formula & space group & system & theory & remark & ΔH$_{f}$ [eV/atom] & measured \\
\hline
YPdMn & Pmma, no. 51 & - & OFR2 & not the ground state; doubtful: it includes the strain energy of another functional's geometry & -0.20 & - \\
SrZn$_{2}$AlSi & Imm2, no. 44 & - & DFT (LDA) & - & -0.40 & - \\
Al$_{7}$NP$_{6}$ & I$\bar{4}$m2, no. 119 & - & DFT (LDA) & doubtful: it includes the strain energy of another functional's geometry & -0.65 & - \\
La$_{3}$YSc$_{4}$S$_{12}$ & Pm, no. 6 & - & DFT (r2SCAN) & - & -2.40 & - \\
Mn2CrNpO8 & Cmm2 & - & r2SCAN+U & - & -2.37 & - \\
Tl$_{2}$SrPuCl$_{8}$ & P$\bar{1}$, no. 2 & - & r2SCAN+U & - & -1.92 & - \\
AgZnInSe$_{3}$ & C222$_{1}$, no. 20 & - & hybrid DFT (HSE06) & - & -0.64 & - \\
BaAgIn & Pnma, no. 62 & - & DFT (r2SCAN) & - & -0.43 & - \\
In3N & R3m & - & DFT (r2SCAN) & - & 0.04 & - \\
NaCr$_{2}$CmO$_{8}$ & I$\bar{4}$m2, no. 119 & - & DFT (r2SCAN) & - & -2.35 & - \\
Ag$_{3}$TeS$_{3}$Cl & R3m, no. 160 & - & r2SCAN+rVV10 & - & -0.23 & - \\
Ca$_{4}$NS & P2/m, no. 10 & - & r2SCAN+rVV10 & - & -1.21 & - \\
Ti3Pt & Pm-3n & - & MACE-MPA-0 (machine-learned potential) & - & -0.67 & - \\
TiAl3-type NbGa$_{3}$ & - & - & DFT (r2SCAN) & - & -0.35 & - \\
FeNiSi$_{2}$ & Cm, no. 8 & - & DFT (r2SCAN) & - & -0.32 & - \\
Ti$_{5}$WZn$_{2}$ & I4/mmm, no. 139 & - & DFT (r2SCAN) & - & -0.11 & - \\
Co$_{2}$NbMoS$_{6}$ & C2/m, no. 12 & - & r2SCAN+rVV10 & - & -0.88 & - \\
phase II caesium nitrate & - & - & DFT (r2SCAN) & - & -1.08 & formation enthalpy = -494.2 kJ/mol (II, 298 K) \\
Ni$_{2}$Pd$_{7}$Sb & C2/m, no. 12 & - & DFT (r2SCAN) & - & -0.14 & - \\
B2 IrAl & - & - & AM05 & - & -0.92 & formation enthalpy = -0.9613 eV/atom (powder, direct synthesis calorimetry) \\
(La$_{x}$Lu$_{1-x}$)$_{2}$O$_{3}$ (x = 0.625) & Ia$\bar{3}$, no. 206 & chemically disordered alloy & DFT (r2SCAN) & - & -3.71 & - \\
orthophosphoric acid (H$_{3}$PO$_{4}$) & P2$_{1}$/c, no. 14 & - & BEEF-vdW, with its ensemble's spread & - & -1.46 & formation enthalpy = -1279 kJ/mol (298.15 K) \\
Li$_{2}$YSbSe$_{4}$ & P2/m, no. 10 & - & DFT (PBEsol) & - & -1.18 & - \\
Zr$_{3}$C$_{2}$N & I4/mmm, no. 139 & - & DFT (r2SCAN) & - & -1.42 & - \\